First-principles data

C8H7KO2S (P21/c)
functional: HSE06
computed band gap: 4.31 eV

Au2NiSc (I-4m2)
functional: r2SCAN
computed band gap: 0.00 eV

Al2Ni3PdTa2 (P3m1)
functional: r²SCAN-L
computed band gap: 0.00 eV

Y2Se2S (P-1)
functional: PBEsol
computed band gap: 1.11 eV

SnCuSbO6 (P42nm)
functional: HSE06
computed band gap: 2.26 eV

chalcopyrite ZnSnP2 (I-42d)
functional: HSE06
computed band gap: 1.73 eV
experiment: band gap 1.67 eV (295 K, band-to-band photoluminescence)

AlInSe2 (Pnma)
functional: LDA
computed band gap: 1.06 eV

beta-indium(II) selenide, ε_[0001] = +2%, uniaxial
functional: SCAN
computed band gap: 0.87 eV
experiment: unstrained InSe (P63/mmc): band gap 1.34 eV (12 K, photoluminescence)

Ce2I3Cl2 (C2/m)
functional: HSE06
computed band gap: 0.97 eV

TiCdN2 (R-3m)
functional: HSE06
computed band gap: 1.79 eV

Ag2Se3 (R-3m), no spin
functional: r²SCAN+rVV10
computed band gap: 0.00 eV

ZnHg2CdTe3S (Cm)
functional: rMS-RPBEl
remark: doubtful: the gap is so narrow that the bands may be crossed or inverted
computed band gap: 0.06 eV